{"compound": "CaAuO2", "space_group": "#12", "method": "GGA-PBEsol", "lowest zone-centre optic mode frequency (negative when imaginary) [cm-1]": 76.23, "average high-frequency dielectric constant": 8.045, "directionally averaged linear coefficient of thermal expansion (CTE) at room temperature [10⁻⁶/K]": 10.50, "overall Grueneisen parameter (T = 300 K)": 1.294, "constant-pressure heat capacity at room temperature [J/(mol K)]": 84.84, "S_298.15 [J/(mol K)]": 102.56}
{"compound": "ScAlTa2O8", "space_group": "P2/m", "method": "GGA-PBEsol", "lowest zone-centre optic mode frequency (negative when imaginary) [cm-1]": 48.09, "average high-frequency dielectric constant": 5.032, "directionally averaged linear coefficient of thermal expansion (CTE) at room temperature [10⁻⁶/K]": 3.463, "overall Grueneisen parameter (T = 300 K)": 0.780, "constant-pressure heat capacity at room temperature [J/(mol K)]": 222.6, "S_298.15 [J/(mol K)]": 222.0}
{"compound": "HfPdSi", "space_group": "#12", "method": "PET-OMAD-S (machine-learned potential)", "lowest zone-centre optic mode frequency (negative when imaginary) [cm-1]": 106.8, "directionally averaged linear coefficient of thermal expansion (CTE) at room temperature [10⁻⁶/K]": 9.582, "overall Grueneisen parameter (T = 300 K)": 2.026, "constant-pressure heat capacity at room temperature [J/(mol K)]": 69.39, "S_298.15 [J/(mol K)]": 93.60}
{"compound": "ordered Sc0.5Al0.5N", "space_group": "#164", "method": "r²SCAN", "lowest zone-centre optic mode frequency (negative when imaginary) [cm-1]": 128.2, "directionally averaged linear coefficient of thermal expansion (CTE) at room temperature [10⁻⁶/K]": 8.069, "overall Grueneisen parameter (T = 300 K)": 1.906, "constant-pressure heat capacity at room temperature [J/(mol K)]": 36.16, "S_298.15 [J/(mol K)]": 28.30}
{"compound": "WMo2Cr", "space_group": "#123", "method": "PET-OMAD-S (machine-learned potential)", "lowest zone-centre optic mode frequency (negative when imaginary) [cm-1]": 148.2, "directionally averaged linear coefficient of thermal expansion (CTE) at room temperature [10⁻⁶/K]": 5.619, "α_⊥c(300 K) [10⁻⁶/K]": 5.301, "CTE ∥ c at room temperature [10⁻⁶/K]": 6.254, "overall Grueneisen parameter (T = 300 K)": 1.691, "constant-pressure heat capacity at room temperature [J/(mol K)]": 93.44}
{"compound": "GaAsO4", "space_group": "C2221", "measured": "GaAsO4 (P3121): heat capacity = 118.26 J/(mol K) (298 K)", "method": "r²SCAN", "lowest zone-centre optic mode frequency (negative when imaginary) [cm-1]": 72.25, "directionally averaged linear coefficient of thermal expansion (CTE) at room temperature [10⁻⁶/K]": 14.33, "overall Grueneisen parameter (T = 300 K)": 0.389, "constant-pressure heat capacity at room temperature [J/(mol K)]": 106.20, "S_298.15 [J/(mol K)]": 121.62}
{"compound": "Ba2MgB2O6", "space_group": "#166", "method": "GGA-PBEsol", "lowest zone-centre optic mode frequency (negative when imaginary) [cm-1]": 59.54, "directionally averaged linear coefficient of thermal expansion (CTE) at room temperature [10⁻⁶/K]": 14.17, "overall Grueneisen parameter (T = 300 K)": 1.605, "constant-pressure heat capacity at room temperature [J/(mol K)]": 195.0, "S_298.15 [J/(mol K)]": 215.9}
{"compound": "full-Heusler TiNi2In", "method": "r²SCAN", "lowest zone-centre optic mode frequency (negative when imaginary) [cm-1]": 123.0, "directionally averaged linear coefficient of thermal expansion (CTE) at room temperature [10⁻⁶/K]": 12.44, "overall Grueneisen parameter (T = 300 K)": 2.138, "constant-pressure heat capacity at room temperature [J/(mol K)]": 98.76, "S_298.15 [J/(mol K)]": 138.04}
{"compound": "Ta3Te", "space_group": "#223", "method": "r²SCAN", "lowest zone-centre optic mode frequency (negative when imaginary) [cm-1]": 87.69, "directionally averaged linear coefficient of thermal expansion (CTE) at room temperature [10⁻⁶/K]": 8.113, "overall Grueneisen parameter (T = 300 K)": 2.113, "constant-pressure heat capacity at room temperature [J/(mol K)]": 99.00, "S_298.15 [J/(mol K)]": 152.84}
{"compound": "fluorite-type PtSn2", "method": "r²SCAN", "lowest zone-centre optic mode frequency (negative when imaginary) [cm-1]": 128.9, "directionally averaged linear coefficient of thermal expansion (CTE) at room temperature [10⁻⁶/K]": 11.91, "overall Grueneisen parameter (T = 300 K)": 2.101, "constant-pressure heat capacity at room temperature [J/(mol K)]": 75.21, "S_298.15 [J/(mol K)]": 129.15}
{"compound": "nickel monoboride (NiB)", "space_group": "#141", "measured": "NiB (Cmcm): heat capacity = 34.63 J/(mol K) (298.15 K), standard entropy = 30.1 J/(mol K) (298 K)", "method": "r²SCAN", "lowest zone-centre optic mode frequency (negative when imaginary) [cm-1]": 136.0, "directionally averaged linear coefficient of thermal expansion (CTE) at room temperature [10⁻⁶/K]": 9.262, "overall Grueneisen parameter (T = 300 K)": 1.912, "constant-pressure heat capacity at room temperature [J/(mol K)]": 38.46, "S_298.15 [J/(mol K)]": 35.72}
{"compound": "VRuAs", "space_group": "#216", "method": "GGA-PBEsol", "lowest zone-centre optic mode frequency (negative when imaginary) [cm-1]": 214.6, "directionally averaged linear coefficient of thermal expansion (CTE) at room temperature [10⁻⁶/K]": 6.234, "overall Grueneisen parameter (T = 300 K)": 1.566, "constant-pressure heat capacity at room temperature [J/(mol K)]": 68.70, "S_298.15 [J/(mol K)]": 81.51}
{"compound": "ordered Al0.75In0.25P0.5As0.5", "space_group": "#25", "method": "r²SCAN", "lowest zone-centre optic mode frequency (negative when imaginary) [cm-1]": 69.02, "directionally averaged linear coefficient of thermal expansion (CTE) at room temperature [10⁻⁶/K]": 4.048, "overall Grueneisen parameter (T = 300 K)": 0.601, "constant-pressure heat capacity at room temperature [J/(mol K)]": 43.60, "S_298.15 [J/(mol K)]": 52.50}
{"compound": "MgNbRuIr", "space_group": "#216", "method": "PET-OMAD-S (machine-learned potential)", "lowest zone-centre optic mode frequency (negative when imaginary) [cm-1]": 182.2, "directionally averaged linear coefficient of thermal expansion (CTE) at room temperature [10⁻⁶/K]": 7.391, "overall Grueneisen parameter (T = 300 K)": 1.851, "constant-pressure heat capacity at room temperature [J/(mol K)]": 92.24, "S_298.15 [J/(mol K)]": 113.32}
{"compound": "TiRuTe", "space_group": "F-43m", "method": "r²SCAN", "lowest zone-centre optic mode frequency (negative when imaginary) [cm-1]": 206.9, "directionally averaged linear coefficient of thermal expansion (CTE) at room temperature [10⁻⁶/K]": 7.243, "overall Grueneisen parameter (T = 300 K)": 1.706, "constant-pressure heat capacity at room temperature [J/(mol K)]": 70.17, "S_298.15 [J/(mol K)]": 89.22}
{"compound": "ordered Ge0.5Si0.5O2", "space_group": "#65", "method": "r²SCAN", "lowest zone-centre optic mode frequency (negative when imaginary) [cm-1]": 196.0, "directionally averaged linear coefficient of thermal expansion (CTE) at room temperature [10⁻⁶/K]": 4.260, "overall Grueneisen parameter (T = 300 K)": 1.190, "constant-pressure heat capacity at room temperature [J/(mol K)]": 46.17, "S_298.15 [J/(mol K)]": 31.86}
{"compound": "MgAu2Al", "space_group": "#123", "method": "GGA-PBEsol", "lowest zone-centre optic mode frequency (negative when imaginary) [cm-1]": 43.58, "directionally averaged linear coefficient of thermal expansion (CTE) at room temperature [10⁻⁶/K]": 19.84, "overall Grueneisen parameter (T = 300 K)": 2.875, "constant-pressure heat capacity at room temperature [J/(mol K)]": 100.12, "S_298.15 [J/(mol K)]": 165.92}
{"compound": "ordered Ge0.75Sn0.25O2", "space_group": "#12", "method": "PET-OMAD-S (machine-learned potential)", "lowest zone-centre optic mode frequency (negative when imaginary) [cm-1]": 136.8, "directionally averaged linear coefficient of thermal expansion (CTE) at room temperature [10⁻⁶/K]": 5.470, "overall Grueneisen parameter (T = 300 K)": 1.144, "constant-pressure heat capacity at room temperature [J/(mol K)]": 53.91, "S_298.15 [J/(mol K)]": 46.26}
{"compound": "RbLiSe", "space_group": "#129", "method": "PET-OMAD-S (machine-learned potential)", "lowest zone-centre optic mode frequency (negative when imaginary) [cm-1]": 68.35, "directionally averaged linear coefficient of thermal expansion (CTE) at room temperature [10⁻⁶/K]": 28.52, "α_⊥c(300 K) [10⁻⁶/K]": 35.05, "CTE ∥ c at room temperature [10⁻⁶/K]": 15.46, "overall Grueneisen parameter (T = 300 K)": 1.287, "constant-pressure heat capacity at room temperature [J/(mol K)]": 72.48}
{"compound": "scandium monotelluride (ScTe)", "space_group": "#187", "method": "r²SCAN", "lowest zone-centre optic mode frequency (negative when imaginary) [cm-1]": 198.5, "directionally averaged linear coefficient of thermal expansion (CTE) at room temperature [10⁻⁶/K]": 13.81, "α_⊥c(300 K) [10⁻⁶/K]": 15.28, "CTE ∥ c at room temperature [10⁻⁶/K]": 10.86, "overall Grueneisen parameter (T = 300 K)": 1.703, "constant-pressure heat capacity at room temperature [J/(mol K)]": 50.54}
{"compound": "ordered Sr2Ge0.5Sn0.5", "space_group": "#166", "method": "GGA-PBEsol", "lowest zone-centre optic mode frequency (negative when imaginary) [cm-1]": 59.98, "directionally averaged linear coefficient of thermal expansion (CTE) at room temperature [10⁻⁶/K]": 15.63, "overall Grueneisen parameter (T = 300 K)": 1.251, "constant-pressure heat capacity at room temperature [J/(mol K)]": 74.73, "S_298.15 [J/(mol K)]": 138.57}
{"compound": "ordered In0.8Al0.2As", "space_group": "#119", "method": "r²SCAN", "lowest zone-centre optic mode frequency (negative when imaginary) [cm-1]": 45.99, "directionally averaged linear coefficient of thermal expansion (CTE) at room temperature [10⁻⁶/K]": 4.534, "overall Grueneisen parameter (T = 300 K)": 0.582, "constant-pressure heat capacity at room temperature [J/(mol K)]": 46.98, "S_298.15 [J/(mol K)]": 73.38}
{"compound": "HfZrCB", "space_group": "P4/mmm", "method": "r²SCAN", "lowest zone-centre optic mode frequency (negative when imaginary) [cm-1]": 169.9, "directionally averaged linear coefficient of thermal expansion (CTE) at room temperature [10⁻⁶/K]": 6.141, "α_⊥c(300 K) [10⁻⁶/K]": 5.870, "CTE ∥ c at room temperature [10⁻⁶/K]": 6.683, "overall Grueneisen parameter (T = 300 K)": 1.538, "constant-pressure heat capacity at room temperature [J/(mol K)]": 79.44}
{"compound": "GaAl3As4", "space_group": "I-42m", "method": "GGA-PBEsol", "lowest zone-centre optic mode frequency (negative when imaginary) [cm-1]": 86.41, "directionally averaged linear coefficient of thermal expansion (CTE) at room temperature [10⁻⁶/K]": 3.953, "overall Grueneisen parameter (T = 300 K)": 0.522, "constant-pressure heat capacity at room temperature [J/(mol K)]": 179.28, "S_298.15 [J/(mol K)]": 234.00}
{"compound": "Ga2Al2As3P", "space_group": "Cmm2", "method": "r²SCAN", "lowest zone-centre optic mode frequency (negative when imaginary) [cm-1]": 81.74, "directionally averaged linear coefficient of thermal expansion (CTE) at room temperature [10⁻⁶/K]": 4.654, "overall Grueneisen parameter (T = 300 K)": 0.658, "constant-pressure heat capacity at room temperature [J/(mol K)]": 178.08, "S_298.15 [J/(mol K)]": 222.56}
{"compound": "NaInSi", "space_group": "#129", "method": "PET-OMAD-S (machine-learned potential)", "lowest zone-centre optic mode frequency (negative when imaginary) [cm-1]": 84.77, "directionally averaged linear coefficient of thermal expansion (CTE) at room temperature [10⁻⁶/K]": 24.45, "α_⊥c(300 K) [10⁻⁶/K]": 25.07, "CTE ∥ c at room temperature [10⁻⁶/K]": 23.19, "overall Grueneisen parameter (T = 300 K)": 1.446, "constant-pressure heat capacity at room temperature [J/(mol K)]": 73.83}
{"compound": "ordered Mg0.5Cd0.5GeP2", "space_group": "#82", "method": "r²SCAN", "lowest zone-centre optic mode frequency (negative when imaginary) [cm-1]": 82.86, "directionally averaged linear coefficient of thermal expansion (CTE) at room temperature [10⁻⁶/K]": 4.878, "overall Grueneisen parameter (T = 300 K)": 0.653, "constant-pressure heat capacity at room temperature [J/(mol K)]": 87.96, "S_298.15 [J/(mol K)]": 108.72}
{"compound": "stannite copper cadmium tin sulphide (Cu2CdSnS4)", "method": "PET-OMAD-S (machine-learned potential)", "lowest zone-centre optic mode frequency (negative when imaginary) [cm-1]": 59.04, "directionally averaged linear coefficient of thermal expansion (CTE) at room temperature [10⁻⁶/K]": 5.568, "overall Grueneisen parameter (T = 300 K)": 0.649, "constant-pressure heat capacity at room temperature [J/(mol K)]": 184.32, "S_298.15 [J/(mol K)]": 273.68}
{"compound": "Sc2NbB6", "space_group": "#191", "method": "r²SCAN", "lowest zone-centre optic mode frequency (negative when imaginary) [cm-1]": 269.4, "directionally averaged linear coefficient of thermal expansion (CTE) at room temperature [10⁻⁶/K]": 5.348, "overall Grueneisen parameter (T = 300 K)": 1.371, "constant-pressure heat capacity at room temperature [J/(mol K)]": 141.12, "S_298.15 [J/(mol K)]": 96.30}
{"compound": "Au3TaTe4", "space_group": "#215", "method": "PET-OMAD-S (machine-learned potential)", "lowest zone-centre optic mode frequency (negative when imaginary) [cm-1]": 32.30, "directionally averaged linear coefficient of thermal expansion (CTE) at room temperature [10⁻⁶/K]": 4.641, "overall Grueneisen parameter (T = 300 K)": 0.245, "constant-pressure heat capacity at room temperature [J/(mol K)]": 194.48, "S_298.15 [J/(mol K)]": 381.68}
{"compound": "HfSnGe2O8", "space_group": "#65", "method": "r²SCAN", "lowest zone-centre optic mode frequency (negative when imaginary) [cm-1]": 97.40, "directionally averaged linear coefficient of thermal expansion (CTE) at room temperature [10⁻⁶/K]": 3.967, "overall Grueneisen parameter (T = 300 K)": 1.002, "constant-pressure heat capacity at room temperature [J/(mol K)]": 218.0, "S_298.15 [J/(mol K)]": 195.4}
{"compound": "diindium trisulfide (In2S3)", "space_group": "#12", "measured": "In2S3 (I41/amd): heat capacity = 118 J/(mol K) (298.15 K, evaluated compilation), standard entropy = 39.1 cal/(mol K) (298 K); In2S3 (tetragonal beta, ordered-vacancy defect spinel, I41/amd): linear thermal expansion coefficient = 11.7 10⁻⁶/K (in the basal plane, 309 to 704 K, temperature-dependent synchrotron powder XRD)", "method": "PET-OMAD-S (machine-learned potential)", "lowest zone-centre optic mode frequency (negative when imaginary) [cm-1]": 45.65, "directionally averaged linear coefficient of thermal expansion (CTE) at room temperature [10⁻⁶/K]": 16.50, "overall Grueneisen parameter (T = 300 K)": 1.248, "constant-pressure heat capacity at room temperature [J/(mol K)]": 118.25, "S_298.15 [J/(mol K)]": 168.30}